Computed values

Mg7Sb (P-6m2), Cd substituting for Mg (site 2 of 3), 1 in 42
functional: DFT-r2SCAN
unit-cell parameter a: 6.263 angstrom
lattice constant c: 5.341 angstrom
⟨d⟩ from the doped site to its 12 NNs: 3.195 angstrom
relative variation of the volume per atom: 0.232 %

GaPO$_{4}$ (C222$_{1}$)
functional: DFT-HSE06
unit-cell parameter a: 7.105 angstrom
unit-cell edge length b: 7.130 angstrom
lattice constant c: 7.035 angstrom
ρ: 3.069 g cm⁻³
nearest-neighbor distance averaged over all atoms: 1.578 angstrom
experiment: a = 6.988, b = 6.962, c = 6.877 Å (powder, diffraction, on the paper's own axes), density 3.26 g/cm³ (orthorhombic (pseudotetragonal), metastable modification, X-ray density)

SrSeO4 (P21/c)
functional: r2SCANh
unit-cell parameter a: 6.861 angstrom
unit-cell edge length b: 7.339 angstrom
lattice constant c: 8.644 angstrom
lattice angle β: 127.01 °
experiment: b = 7.34 Å (single crystal, single-crystal X-ray diffraction, on the paper's own axes)

In3BiTe4 (Pmmn), Mg substituting for In (site 2 of 2), 1 in 12
functional: DFT-PBEsol
unit-cell parameter a: 6.237 angstrom
unit-cell edge length b: 12.48 angstrom
lattice constant c: 6.237 angstrom
⟨d⟩ from the doped site to its 6 NNs: 3.008 angstrom
relative variation of the volume per atom: -0.521 %

alpha-Mn$_{3}$O$_{4}$
functional: r2SCAN+U
unit-cell parameter a: 5.780 angstrom
lattice constant c: 9.480 angstrom
experiment: a = 5.75, c = 9.42 Å (tetragonal)

Mn$_{2}$HfWO$_{8}$ (Cmmm)
functional: DFT-PBEsol
unit-cell parameter a: 6.489 angstrom
unit-cell edge length b: 6.971 angstrom
lattice constant c: 5.972 angstrom
ρ: 7.379 g cm⁻³
nearest-neighbor distance averaged over all atoms: 1.931 angstrom

Mg2SnPbS2Se2 (Cm), -2% uniaxial strain along [001]
functional: DFT-r2SCAN
unit-cell parameter a: 13.99 angstrom
unit-cell edge length b: 3.976 angstrom
lattice constant c: 6.655 angstrom
ρ: 5.392 g cm⁻³
nearest-neighbor distance averaged over all atoms: 2.661 angstrom
shortest Pb–neighbor distance in the first coordination shell: 2.919 angstrom

ZnAs2F12 (P-1), Br substituting for F (site 6 of 6), 1 in 36
functional: rVV10
unit-cell parameter a: 4.951 angstrom
unit-cell edge length b: 5.302 angstrom
lattice constant c: 8.953 angstrom
d$_{avg}$ (doped site to nearest atom): 2.294 angstrom
relative variation of the volume per atom: 7.489 %

Ti4Pt4GeSi3 (I-42m)
functional: DFT-r2SCAN
unit-cell parameter a: 5.887 angstrom
lattice constant c: 11.77 angstrom

RbY$_{2}$InS$_{4}$ (P-6m2), biaxial ε$_{∥}$ = -1%, (11-20) plane
functional: DFT-r2SCAN
unit-cell parameter a: 3.998 angstrom
lattice constant c: 15.02 angstrom
ρ: 4.012 g cm⁻³
nearest-neighbor distance averaged over all atoms: 2.866 angstrom
shortest Y–neighbor distance in the first coordination shell: 2.743 angstrom
longest Y–neighbour distance in the first coordination sphere: 2.759 angstrom

PdNi$_{6}$Au$_{2}$In$_{3}$ (P3m1)
functional: DFT-PBEsol
unit-cell parameter a: 4.249 angstrom
lattice constant c: 10.96 angstrom
ρ: 11.59 g cm⁻³
nearest-neighbor distance averaged over all atoms: 2.515 angstrom

Cs$_{2}$Al$_{2}$P$_{2}$S (C2/m), biaxial ε$_{∥}$ = +2%, (001) plane
functional: DFT-HSE06
unit-cell parameter a: 13.39 angstrom
unit-cell edge length b: 4.058 angstrom
lattice constant c: 8.731 angstrom
ρ: 3.406 g cm⁻³
nearest-neighbor distance averaged over all atoms: 2.648 angstrom
shortest Cs–neighbor distance in the first coordination shell: 3.381 angstrom

β-ZrSi
functional: DFT-r2SCAN
unit-cell parameter a: 3.770 angstrom
unit-cell edge length b: 9.944 angstrom
lattice constant c: 3.760 angstrom
experiment: a = 3.764, b = 9.917, c = 3.748 Å (diffraction, on the paper's own axes)

TiNi$_{4}$Al$_{5}$ (P4/mmm)
functional: DFT-r2SCAN
unit-cell parameter a: 2.855 angstrom
lattice constant c: 15.44 angstrom
ρ: 5.510 g cm⁻³
nearest-neighbor distance averaged over all atoms: 2.512 angstrom
shortest interatomic distance: 2.476 angstrom

LaOBr (P4/nmm)
functional: SCAN
unit-cell parameter a: 4.130 angstrom
lattice constant c: 7.599 angstrom
experiment: a = 4.145, c = 7.359 Å (PbFCl type)

Ca$_{8}$SnGeP$_{2}$ (I4/mmm), P = 3 GPa
functional: DFT-r2SCAN
unit-cell parameter a: 6.945 angstrom
lattice constant c: 13.83 angstrom
ρ: 2.857 g cm⁻³
nearest-neighbor distance averaged over all atoms: 2.980 angstrom
shortest Ca–neighbor distance in the first coordination shell: 2.968 angstrom
longest Ca–neighbour distance in the first coordination sphere: 3.583 angstrom

MnCo2Sn (Fm-3m), Ga substituting for Co, 12.5% Ga
functional: DFT-PBEsol
unit-cell parameter a: 5.970 angstrom
⟨d⟩ from the doped site to its 8 NNs: 2.632 angstrom
relative variation of the volume per atom: 3.570 %

B2 TiRu (Pm-3m), nickel incorporated on the ruthenium sublattice (Ni$_\text{Ru}$), 1 in every 16 substituted
functional: DFT-r2SCAN
unit-cell parameter a: 3.062 angstrom
⟨d⟩ from the doped site to its 8 NNs: 2.648 angstrom
relative variation of the volume per atom: -0.474 %

NaAg4Br5 (I4/mmm), -0.8% biaxial strain in the (001) plane
functional: DFT-HSE06
unit-cell parameter a: 4.110 angstrom
lattice constant c: 29.50 angstrom
ρ: 5.693 g cm⁻³
nearest-neighbor distance averaged over all atoms: 2.906 angstrom
shortest Ag–neighbor distance in the first coordination shell: 2.906 angstrom
longest Ag–neighbour distance in the first coordination sphere: 2.956 angstrom

LiN$_{3}$ (C2/m)
functional: revPBE+D3
unit-cell parameter a: 5.569 angstrom
unit-cell edge length b: 3.294 angstrom
lattice constant c: 4.980 angstrom
lattice angle β: 106.85 °
experiment: a = 5.627, b = 3.319, c = 4.979 Å (on the paper's own axes)

PNO (P3$_{2}$)
functional: DFT-r2SCAN
unit-cell parameter a: 4.713 angstrom
lattice constant c: 5.229 angstrom
ρ: 3.020 g cm⁻³
nearest-neighbor distance averaged over all atoms: 1.568 angstrom

Y$_{5}$CoHg$_{4}$ (P4/mmm), P = 1 GPa
functional: DFT-r2SCAN
unit-cell parameter a: 3.605 angstrom
lattice constant c: 18.46 angstrom
ρ: 9.039 g cm⁻³
nearest-neighbor distance averaged over all atoms: 3.129 angstrom
shortest Hg–neighbor distance in the first coordination shell: 3.167 angstrom
longest Hg–neighbour distance in the first coordination sphere: 3.822 angstrom

zinc-blende AlAs (F-43m)
functional: DFT-r2SCAN
unit-cell parameter a: 5.678 angstrom
ρ: 3.697 g cm⁻³
nearest-neighbor distance averaged over all atoms: 2.459 angstrom
average bond length from As to its 4 closest atoms: 2.459 angstrom
experiment: a = 5.661 Å (zincblende, 298 K), density 3.76 g/cm³ (zincblende)

BaMn$_{2}$P$_{2}$ (I4/mmm)
functional: AM05
unit-cell parameter a: 3.753 angstrom
lattice constant c: 12.581 angstrom
experiment: a = 4.038, c = 13.065 Å (ThCr2Si2-type tetragonal, 300 K, powder XRD)

Ba5InAl5 (P-6m2)
functional: DFT-r2SCAN
unit-cell parameter a: 6.076 angstrom
lattice constant c: 11.36 angstrom

NaCl-type YbP
functional: optB86b-vdW
unit-cell parameter a: 5.572 angstrom
experiment: a = 5.542 Å (rock salt (NaCl type), single crystal, 300 K, X-ray diffraction)

TlInP2Se6 (P-1)
functional: DFT-HSE06
remark: it relaxed far from the starting structure
unit-cell parameter a: 6.537 angstrom
unit-cell edge length b: 8.242 angstrom
lattice constant c: 12.271 angstrom
lattice angle α: 103.52 °
lattice angle β: 94.37 °
unit-cell parameter γ: 107.43 °

Ca$_{4}$As$_{2}$BrI (R-3m)
functional: DFT-r2SCAN
unit-cell parameter a: 4.348 angstrom
lattice constant c: 43.49 angstrom
ρ: 3.617 g cm⁻³
nearest-neighbor distance averaged over all atoms: 3.005 angstrom
shortest I–neighbor distance in the first coordination shell: 3.401 angstrom
longest I–neighbour distance in the first coordination sphere: 3.401 angstrom

BaSrBiAt (R3m)
functional: DFT-r2SCAN
unit-cell parameter a: 5.056 angstrom
lattice constant c: 24.85 angstrom

FeZn (P4/mmm)
functional: DFT-r2SCAN
unit-cell parameter a: 2.537 angstrom
lattice constant c: 3.886 angstrom
ρ: 8.047 g cm⁻³
nearest-neighbor distance averaged over all atoms: 2.537 angstrom
shortest interatomic distance: 2.537 angstrom

TcCuF$_{6}$ (R-3), biaxial ε$_{∥}$ = +0.75%, (0001) plane
functional: DFT-r2SCAN
unit-cell parameter a: 4.955 angstrom
lattice constant c: 13.83 angstrom
ρ: 4.667 g cm⁻³
nearest-neighbor distance averaged over all atoms: 1.930 angstrom
shortest F–neighbor distance in the first coordination shell: 1.914 angstrom
longest F–neighbour distance in the first coordination sphere: 2.045 angstrom

hexagonal Laves phase CaMg$_{2}$
functional: MS2
unit-cell parameter a: 6.236 angstrom
lattice constant c: 10.000 angstrom
experiment: a = 6.232, c = 10.12 Å (MgZn2 type (C14))